Simulation summary

We ran PBEsol+DMFT on C54 TiGe2 (Fddd) (-0.5% biaxial strain in the (001) plane) and found that its electronic heat capacity coefficient γ is 2.910 mJ/(mol K²).
When Cu8 Ga4 Y1 (I4/mmm) is calculated with DFT-r2SCAN, the energy above hull is 61 meV/atom, the cohesive energy is 3.78 eV/atom, the states at Fermi level is 0.30 per eV per atom, the unenhanced Sommerfeld coefficient is 9.4 mJ/(mol K²) and the density is 8.10 g/cm³.
We ran DFT-r2SCAN on the CoGa₃ IMC and found that its volume change on forming from the elements is -10.4 %, its heat of formation is -75.2 kJ/mol, its energy above competing phases is -39.6 kJ/mol, its Young's modulus is 178 GPa, its bulk modulus is 114 GPa and its shear modulus is 72 GPa.
We ran PBEsol+DMFT on TiFe2Al (P4/mmm) (-2.25% biaxial strain in the (100) plane) and found that its electronic heat capacity coefficient γ is 16.032 mJ/(mol K²).
As measured, Al2 S3 (P61) has a standard entropy of 116.9 J/(mol K) (298.15 K, evaluated compilation). We ran DFT-r2SCAN on Al2 S3 (Cc) and found that its vibrational entropy (50 K) is 8.5 J/(mol K), its vibrational entropy (100 K) is 31.0 J/(mol K), its vibrational entropy (200 K) is 78.0 J/(mol K), its vibrational entropy (298 K) is 116.5 J/(mol K), its vibrational entropy (600 K) is 195.0 J/(mol K) and its vibrational entropy (1000 K) is 257.0 J/(mol K).
Experiment gives Hf1 O2 (monoclinic, P21/c) at ambient pressure a linear thermal expansion coefficient of 5.85 10⁻⁶/K (298 to 1273 K). Experiment gives Hf1 O2 (monoclinic, baddeleyite type, P21/c) at ambient pressure a linear thermal expansion coefficient of 5.85 10⁻⁶/K. Experiment gives Hf1 O2 (phase not stated) at ambient pressure a linear thermal expansion coefficient of 6.5 10⁻⁶/K and a heat capacity of 60.3 J/(mol K) (298 K). When Hf1 O2 (P4₂/nmc) (at 5 GPa) is calculated with DFT-r2SCAN, the lowest optical phonon at the zone centre (negative if imaginary) is 102.4 cm⁻¹, the mean linear thermal expansion coefficient at 300 K is 8.387 10⁻⁶/K, the thermal expansion coefficient across the c axis at 300 K is 7.247 10⁻⁶/K, the thermal expansion coefficient along the c axis at 300 K is 10.67 10⁻⁶/K, the mean Grüneisen parameter at 300 K is 1.982 and the heat capacity at constant pressure at 300 K is 56.46 J/(mol K).
When ordered Ba₀.₈Sr₀.₂Mg (P4/mmm) is calculated with DFT-r2SCAN, the energy above hull is 31 meV/atom, the cohesive energy is 1.90 eV/atom, the states at Fermi level is 0.77 per eV per atom, the unenhanced Sommerfeld coefficient is 3.66 mJ/(mol K²) and the density is 3.07 g/cm³.
When Fe5Co3 (I4/mmm) is calculated with DFT-r2SCAN, the energy above hull is 2 meV/atom, the cohesive energy is 4.87 eV/atom, the states at Fermi level is 0.23 per eV per atom, the unenhanced Sommerfeld coefficient is 4.32 mJ/(mol K²) and the density is 8.31 g/cm³.
We ran DFT-r2SCAN on Ag1 O6 W1 Zn2 (P1) and found that its vibrational entropy (50 K) is 24 J/(mol K), its vibrational entropy (100 K) is 71 J/(mol K), its vibrational entropy (200 K) is 159 J/(mol K), its vibrational entropy (298 K) is 231 J/(mol K), its vibrational entropy (600 K) is 382 J/(mol K) and its vibrational entropy (1000 K) is 504 J/(mol K).
We ran PBEsol+DMFT on ZrTiZn4 (F-43m) and found that its electronic heat capacity coefficient γ is 37.158 mJ/(mol K²).
We ran DFT-r2SCAN on N2 S1 Zn1 Zr4 (P-6m2) and found that its energy above hull is 88 meV/atom, its cohesive energy is 6.05 eV/atom, its states at Fermi level is 0.30 per eV per atom, its unenhanced Sommerfeld coefficient is 5.76 mJ/(mol K²) and its density is 6.54 g/cm³.
When (CH₆N₃)(BF₄) (R3m) is calculated with r2SCAN+rVV10, the isochoric heat capacity (50 K) is 48 J/(mol K), the isochoric heat capacity (100 K) is 86 J/(mol K), the isochoric heat capacity (200 K) is 138 J/(mol K), the isochoric heat capacity (298 K) is 180 J/(mol K), the isochoric heat capacity (600 K) is 255 J/(mol K) and the isochoric heat capacity (1000 K) is 300 J/(mol K).
In experiments on Co1 Si2 (Fm-3m), the Sommerfeld coefficient is 3.69 mJ/(mol K²) (low-temperature specific heat). When Co1 Si2 (I4/mcm) is calculated with PBEsol+DMFT, the electronic heat capacity coefficient γ is 2.763 mJ/(mol K²).
We ran PET-OMAD-S (machine-learned potential) on Al1 Rh1 (R-3m) and found that its mean linear thermal expansion coefficient at 300 K is 9.523 10⁻⁶/K, its mean Grüneisen parameter at 300 K is 1.920, its heat capacity at constant pressure at 300 K is 45.40 J/(mol K) and its entropy at 298.15 K is 51.30 J/(mol K).
When Ga1 Pt2 Sc6 (Immm) is calculated with DFT-r2SCAN, the energy above hull is 70 meV/atom, the cohesive energy is 5.07 eV/atom, the states at Fermi level is 0.78 per eV per atom, the unenhanced Sommerfeld coefficient is 16.56 mJ/(mol K²), the density is 6.41 g/cm³ and the formation energy with spin-orbit coupling is -0.811 eV/atom.
When F6 Fe1 Ge1 (P-1) is calculated with r2SCAN+U, the isochoric heat capacity (50 K) is 29.6 J/(mol K), the isochoric heat capacity (100 K) is 73.6 J/(mol K), the isochoric heat capacity (200 K) is 132.8 J/(mol K), the isochoric heat capacity (298 K) is 161.6 J/(mol K), the isochoric heat capacity (600 K) is 188.0 J/(mol K) and the isochoric heat capacity (1000 K) is 195.2 J/(mol K).
When Co1 Fe1 Ni1 V1 (Pmmm) (on the lattice of VRuCoNi) is calculated with PBEsol+DMFT, the electronic heat capacity coefficient γ is 27.152 mJ/(mol K²).
We ran DFT-r2SCAN on B3 Mn5 (I4/mcm) and found that its heat capacity at constant pressure at 300 K is 158.4 J/(mol K), its specific heat at 300 K is 0.515 J/(g K) and its electrons part of heat capacity is 2.4 J/(mol K).
When non-crystalline SiKOx (Si:K = 71:29) is calculated with r2SCAN+rVV10 (remark: a learned potential made the glass), the vibrational entropy at 300 K is 2.18 k_B per atom and the zero-point energy is 92.3 meV/atom.
We ran DFT-r2SCAN on Ba8 In3 (P-1) and found that its energy above hull is 7 meV/atom, its cohesive energy is 2.51 eV/atom, its states at Fermi level is 0.39 per eV per atom, its unenhanced Sommerfeld coefficient is 10.2 mJ/(mol K²) and its density is 4.68 g/cm³.
When N2 Sn2 Sr3 (P2₁/m) is calculated with r2SCAN+rVV10, the energy above hull is 30 meV/atom, the cohesive energy is 3.95 eV/atom, the states at Fermi level is 0.19 per eV per atom, the unenhanced Sommerfeld coefficient is 3.22 mJ/(mol K²), the density is 5.07 g/cm³ and the formation energy with spin-orbit coupling is -0.762 eV/atom.
We ran DFT-r2SCAN on Ca1 Ru4 Si2 (Cmmm) and found that its energy above hull is 72 meV/atom, its cohesive energy is 5.72 eV/atom, its states at Fermi level is 0.31 per eV per atom, its unenhanced Sommerfeld coefficient is 5.11 mJ/(mol K²) and its density is 7.59 g/cm³.
When CaIr5P2 (Immm) is calculated with DFT-r2SCAN, the energy above hull is 58 meV/atom, the cohesive energy is 6.15 eV/atom, the states at Fermi level is 0.49 per eV per atom, the unenhanced Sommerfeld coefficient is 9.28 mJ/(mol K²), the density is 14.24 g/cm³ and the formation energy with spin-orbit coupling is -0.569 eV/atom.
We ran DFT-PBEsol on Ag1 Al2 Cu1 Se4 (I-42m) and found that its lowest optical phonon at the zone centre (negative if imaginary) is 50.51 cm⁻¹, its mean linear thermal expansion coefficient at 300 K is 4.778 10⁻⁶/K, its mean Grüneisen parameter at 300 K is 0.576, its heat capacity at constant pressure at 300 K is 185.28 J/(mol K) and its entropy at 298.15 K is 286.16 J/(mol K).
We ran DFT-r2SCAN on Nb1 Pd2 Zn3 (P4/mmm) and found that its energy above hull is 50 meV/atom, its cohesive energy is 3.59 eV/atom, its states at Fermi level is 0.28 per eV per atom, its unenhanced Sommerfeld coefficient is 3.96 mJ/(mol K²) and its density is 9.52 g/cm³.
We ran PET-OMAD-S (machine-learned potential) on Mg2CuAgSb2 (P-4m2) and found that its mean linear thermal expansion coefficient at 300 K is 18.83 10⁻⁶/K, its mean Grüneisen parameter at 300 K is 1.975, its heat capacity at constant pressure at 300 K is 147.96 J/(mol K) and its entropy at 298.15 K is 223.02 J/(mol K).
When Ag1 Au2 La8 (C2/m) is calculated with DFT-r2SCAN, the energy above hull is 11 meV/atom, the cohesive energy is 4.13 eV/atom, the states at Fermi level is 0.88 per eV per atom, the unenhanced Sommerfeld coefficient is 22.8 mJ/(mol K²), the density is 7.68 g/cm³ and the formation energy with spin-orbit coupling is -0.398 eV/atom.
When HfMoCr (Imma) is calculated with DFT-r2SCAN, the energy above hull is 53 meV/atom, the cohesive energy is 5.19 eV/atom, the states at Fermi level is 0.56 per eV per atom, the unenhanced Sommerfeld coefficient is 3.99 mJ/(mol K²), the density is 10.83 g/cm³ and the formation energy with spin-orbit coupling is -0.032 eV/atom.
We ran r2SCAN+rVV10 on Zn(BF4)2 (C2/c) and found that its vibrational entropy (50 K) is 31 J/(mol K), its vibrational entropy (100 K) is 79 J/(mol K), its vibrational entropy (200 K) is 164 J/(mol K), its vibrational entropy (298 K) is 231 J/(mol K), its vibrational entropy (600 K) is 383 J/(mol K) and its vibrational entropy (1000 K) is 512 J/(mol K).
When B4 Mo1 Nb1 Ta2 (Amm2) is calculated with DFT-r2SCAN, the energy above hull is 2 meV/atom, the cohesive energy is 7.38 eV/atom, the states at Fermi level is 0.28 per eV per atom, the unenhanced Sommerfeld coefficient is 5.36 mJ/(mol K²), the density is 11.18 g/cm³ and the formation energy with spin-orbit coupling is -0.788 eV/atom.
We ran DFT-r2SCAN on PtIn2 with Au on 1 of 7 Pt sites and Pb on 6 of 14 In sites and found that its volume change on forming from the elements is -1.12 %, its heat of formation is -0.406 eV/atom and its energy above competing phases is 0.019 eV/atom.
When Bi1 Cl5 La4 (C2/m) is calculated with r2SCAN+rVV10, the energy above hull is 138 meV/atom, the cohesive energy is 4.68 eV/atom, the states at Fermi level is 0.43 per eV per atom, the unenhanced Sommerfeld coefficient is 10.2 mJ/(mol K²), the density is 5.11 g/cm³ and the formation energy with spin-orbit coupling is -2.072 eV/atom.